Simulation summary

| crystal | space group | case | measured | theory | remark | result |
|---|---|---|---|---|---|---|
| ScCo2 | Fd-3m | - | band gap = 0 eV (MgCu2 type, a metal, no gap) | DFT-r2SCAN | - | theoretical band gap 0.0 eV |
| wurtzite AlN | - | (0001) biaxial strain, ε = -1.5% | - | AM05 | - | hole mass (harmonic mean over directions) 0.760 m_e; energy relative to the unstrained cell 6.821 meV/atom; mean in-plane stress, positive in tension -7.166 GPa |
| TlIn(CN2)2 | R-3m | - | - | r²SCAN+rVV10 | - | density 5.67 g/cm³; cohesive energy 4.91 eV/atom |
| KSnI3 | Cmcm | - | - | DFT-HSE06 | - | theoretical least direct gap 2.49 eV; theoretical band gap with spin-orbit coupling 2.17 eV |
| CuCoF3 | R-3c | - | - | r²SCAN+U | - | energy of formation -1.8 eV per atom |
| KCuTiS3 | Cmcm | - | - | DFT-r2SCAN | - | volume 20 Å³ per atom |
| TaNbN2 | P-3m1 | - | - | DFT-r2SCAN | - | theoretical band gap 0.0 eV |
| Li2AgAl | F-43m | - | - | linear response in PBEsol | - | electron-phonon coupling λ 0.35 |
| NpIr2Ge2 | P4/nmm | - | - | DFT-r2SCAN | - | density 14.08 g/cm³; energy above competing phases -65 meV/atom; cohesive energy 6.01 eV/atom; states at Fermi level 0.52 per eV per atom |
| KNa2BP2 | C2/m | - | - | DD-RSH-CAM | - | theoretical band gap 3.3 eV |
| LuCoP | P-6m2 | - | - | DFT-PBE | - | theoretical band gap 0.0 eV |
| YGa3N4 | Pm | using the InGa3N4 cell parameters | - | DFT-PBE | - | static permittivity 12 |
| AgBiOSe | P4/nmm | - | - | r²SCAN+rVV10 | - | density 9.12 g/cm³; energy above competing phases -9 meV/atom; cohesive energy 3.57 eV/atom |
| Ag3CuF6 | R-3 | - | - | r²SCAN+rVV10 | - | energy above competing phases -12 meV/atom |
| NaCuAs | P63/mmc | - | - | DFT-PBE | - | density 4.212 g/cm³; mean distance to the nearest neighbour 2.640 Å; lattice constant a 4.056 Å; lattice constant c 8.937 Å; mean distance from the Cu site to its 3 nearest neighbours 2.341 Å |
| B3N2As | I-4m2 | under uniaxial strain of -2% in the [100] direction | - | DFT-PBEsol | - | theoretical band gap 0.2 eV |
| TiTaCN | P4/mmm | using the TiHfCN cell parameters | - | DFT-PBEsol | - | density of states within about 0.2 eV of the Fermi level 0.367 states/eV per atom; mean Fermi velocity 7.535 10⁵ m/s; Drude plasma energy (mean over directions) 7.302 eV; Drude plasma energy (in the basal plane) 7.380 eV; Drude plasma energy (along c) 7.144 eV; resistivity times mean free path, ρλ (mean over directions) 7.336 10⁻¹⁶ Ω m² |
| Cs2TlYF6 | Fm-3m | - | - | DFT-r2SCAN | - | net moment 0.0 μB per atom |
| Ti2CGe MAX phase | - | under uniaxial strain of -0.75% in the [0001] direction | - | DFT-r2SCAN | - | volume 13 Å³ per atom |
| Cs2AgSbCl6 | P4/mmm | - | - | r²SCAN+rVV10 | - | density 3.91 g/cm³; energy above competing phases 28 meV/atom; cohesive energy 3.10 eV/atom |
| RbMn2CuSb2 | I4/mmm | - | - | r²SCAN+rVV10 | - | energy of formation -0.2 eV per atom |
| Ca3B2N3 | Cmmm | - | - | DFT-r2SCAN | - | density 2.81 g/cm³; energy above competing phases 236 meV/atom; cohesive energy 5.07 eV/atom; states at Fermi level 0.19 per eV per atom |
| Ta3VC4 | Cmmm | - | - | DFT-r2SCAN | - | energy of formation -0.7 eV per atom |
| Li3Au | Fm-3m | - | - | SCAN | - | energy of formation -0.5 eV per atom |
| antifluorite Li2Te | - | under uniaxial strain of -1.2% in the [111] direction | unstrained Li2Te (Fm-3m): volume = 22.93 Å³/atom (diffraction) | DFT-PBEsol | - | volume 22 Å³ per atom |
| CoMnFe4O8 | F-43m | start: HSE06 | - | spin-polarised G0W0@HSE06 | - | margin from the conduction edge up to the lowest empty d level by G0W0 from HSE06 0.00 eV |
| CsGeI2Br | Pm | - | - | r²SCAN+rVV10 | - | mean mass of the heavier carrier 0.17 mₑ |
| orthorhombic LiGaS2 | - | - | band gap = 4.15 eV | DFT-HSE06 | - | theoretical band gap 4.2 eV |
| B1 PbS | - | - | highest zone-centre phonon = 65.04 cm⁻¹ (300 K, zone-centre TO phonon) | PET-OMAD-S (machine-learned potential) | without LO-TO splitting | top optical phonon 71 cm⁻¹ |
| α-CdSO4 | Pmn21 | - | density = 4.69 g/cm³ (293 K) | r²SCAN+rVV10 | - | density 4.82 g/cm³; energy above competing phases -111 meV/atom; cohesive energy 4.22 eV/atom |
| Ta2RuCu | I4/mmm | - | - | DFT-PBEsol | - | density of states within about 0.2 eV of the Fermi level 0.706 states/eV per atom; mean Fermi velocity 4.767 10⁵ m/s; shear modulus (Hill average) 60.29 GPa; Young's modulus (Hill average) 166.6 GPa; elastic constant C11 260.0 GPa; elastic constant C12 236.8 GPa |
| layered LiFeO2 | R-3m | - | - | harmonic phonons (r²SCAN+U, with PBE+U's Born charges) | - | lowest optical phonon at Γ (negative if imaginary) by r2SCAN+U 214 cm⁻¹; highest phonon at Γ without the LO shift by r2SCAN+U 564 cm⁻¹; lowest phonon among the waves that double the cell (negative if imaginary) by r2SCAN+U 81 cm⁻¹; most imaginary phonon (negative, or 0 if there is none) by r2SCAN+U 0 cm⁻¹; top of the phonon spectrum by r2SCAN+U 632 cm⁻¹; mean phonon frequency by r2SCAN+U 354 cm⁻¹ |